Laboratory data

When C10H12CdN4O4 (P-1, Z = 1, 298 K, diffraction) is measured, the cell volume V is 337 Å³. Researchers measured Rb2SnI6 (K2PtCl6 type, Fm-3m, 36 atoms per cell) and found that its cell volume V is 1560 Å³. When TlCu2S2 (I4/mmm, 10 atoms per cell) is measured, the cell volume V is 191 Å³. When Ce(NiGe)2 (I4/mmm, 10 atoms per cell, polycrystal, 295 K, X-ray powder diffraction) is measured, the cell volume V is 170 Å³. Researchers measured Ce2Zn6Ge3 (P-62m, Z = 1, diffraction) and found that its cell volume V is 210 Å³. Researchers measured Ba3V2P6H6O24 (R-3c, hexagonal axes, 246 atoms per cell, 298 K, diffraction) and found that its cell volume V is 2840 Å³. Researchers measured Ni3S4 (Fd-3m, Z = 8, diffraction) and found that its cell volume V is 846 Å³. When Sr2MnO4 (K2MgF4 type, I4/mmm, Z = 2) is measured, the cell volume V is 178 Å³. When (NH4)2CuCl4(H2O)2 (H4_1, P42/mnm, Z = 2) is measured, the cell volume V is 461 Å³. Researchers measured NiSb (breithauptite, P63/mmc, Z = 2) and found that its cell volume V is 69 Å³. Researchers measured VSnRh2 (Fm-3m, Z = 4, diffraction) and found that its cell volume V is 237 Å³. When LiCoPO4 (olivine, Pnma, Z = 4, Pnma setting, powder XRD) is measured, the cell volume V is 284 Å³. When Ce2C3 (I-43d, Z = 8) is measured, the cell volume V is 603 Å³. When HoMn2 (C15, Fd-3m, Z = 8, 298 K) is measured, the cell volume V is 427 Å³. When As (R-3m, hexagonal axes, 6 atoms per cell, diffraction) is measured, the cell volume V is 129 Å³. Researchers measured NaCN (Pmmn, 6 atoms per cell, 5 K, powder diffraction) and found that its cell volume V is 95 Å³. Researchers measured BaRuO3 (4H, P63/mmc, Z = 4) and found that its cell volume V is 270 Å³. Researchers measured BaFe2S3 (Cmcm, 24 atoms per cell, 295 K, powder X-ray diffraction) and found that its cell volume V is 520 Å³. When H4NClO (P21/c, 28 atoms per cell, diffraction) is measured, the cell volume V is 274 Å³. Researchers measured KAlSi2O6 (I41/a, Z = 16, diffraction) and found that its cell volume V is 2310 Å³. Researchers measured Na3VH6O7 (R3, hexagonal axes, Z = 3, 298 K, X-ray diffraction) and found that its cell volume V is 488 Å³. Researchers measured CuC6N3ClO2 (Pca21, 52 atoms per cell, diffraction) and found that its cell volume V is 913 Å³. Researchers measured C8H8O6Zn (C2/c, Z = 4, 100 K, diffraction) and found that its cell volume V is 884 Å³. When Ho (hcp (A3), P63/mmc, 2 atoms per cell) is measured, the cell volume V is 62 Å³. When YbS (Fm-3m, 8 atoms per cell, polycrystal, 300 K, X-ray diffraction) is measured, the cell volume V is 185 Å³. Researchers measured H2C2N (Pna21, 40 atoms per cell, 228 K, diffraction) and found that its cell volume V is 418 Å³. Researchers measured SiO2 (β-quartz, P6222, Z = 3) and found that its cell volume V is 118 Å³. When Hg2Zn2F6O (pyrochlore, Fd-3m, Z = 8) is measured, the cell volume V is 1100 Å³. When Sc2SiIr5B2 (P4/mbm, Z = 2, X-ray diffraction) is measured, the cell volume V is 261 Å³. Researchers measured AgMo6Br13 (P-1, 40 atoms per cell, diffraction) and found that its cell volume V is 1080 Å³. When Fe3P (body-centred tetragonal, I-4, Z = 8, X-ray diffraction) is measured, the cell volume V is 370 Å³. When GdB6 (CaB6 type (D21), Pm-3m, 7 atoms per cell) is measured, the cell volume V is 70 Å³.